First-principles data

compound	space group	case	expt.	theory	V/N [Å³/atom]
Co2Pd2Ni	I4mm	-	-	EAM (force field)	13
Mg2AgO6I	R3	R3 order with 62% unlike pairs	-	r2SCAN	12
orthorhombic Li₂CaRuF₈	Cmmm, No. 65	-	-	r2SCAN	12
monoclinic La₄RhIrSe₂	P2/m, No. 10	-	-	r²SCAN+rVV10	27
Hf4Al2SiGe3	Cm	-	-	r2SCAN	17
orthorhombic Ba₂ZnHfSe₅	Cmc2₁, No. 36	-	-	r²SCAN+rVV10	28
monoclinic Hf₂SnO₆	P2₁/c, No. 14	-	-	r²SCAN+rVV10	12
orthorhombic Ag₃AlGe₂	Pmma, No. 51	-	-	r2SCAN	19
cubic Na₃Si₁₇	Fd3̄m, No. 227	-	-	PBEsol	20
trigonal CsErSnI₆	P312, No. 149	-	-	r²SCAN+rVV10	49
MgIn7	Fm-3m	-	-	r2SCAN	25
tetragonal Nd₅CuTe₄	I4/m, No. 87	-	-	r²SCAN+rVV10	31
monoclinic ordered Sc₀.₇₅Al₀.₂₅N	C2/m, No. 12	-0.75% equibiaxial strain in (001)	-	PET-MAD-S 1.6 (machine-learned potential)	10
monoclinic KCe₂Ag₃S₆	C2/m, No. 12	-	-	r²SCAN+rVV10	23
monoclinic RaBOF₃	P2₁/c, No. 14	-	-	r2SCAN	14
monoclinic ordered SrMgPtSi₁.₅Ge₀.₅	C2, No. 5	-	-	r2SCAN	20
Hf3Si5	P-62m	-	-	r2SCAN	16
rhombohedral Na₂InBiI₆	R3, No. 146	+0.5% equibiaxial strain in (0001)	-	HSE06	43
trigonal In₃BN₃P	P3m1, No. 156	+2% equibiaxial strain in (112̄0)	-	AM05	15
monoclinic ordered In₀.₅Al₀.₂₅Ga₀.₂₅Te	Cm, No. 8	-	-	PBEsol	30
orthorhombic Mn₂FeIrP₂	Pmc2₁, No. 26	-	-	r2SCAN	13
tetragonal ordered InSb₀.₅P₀.₅	P4̄m2, No. 115	-	-	r2SCAN	30
MgPbHg2S4	I-42m	-	-	HISS	27
rhombohedral Bi₂Ge₃Te₆	R3̄m, No. 166	-	Bi2Ge3Te6 (R3m): volume = 28.37 Å³/atom (diffraction)	r²SCAN+rVV10	30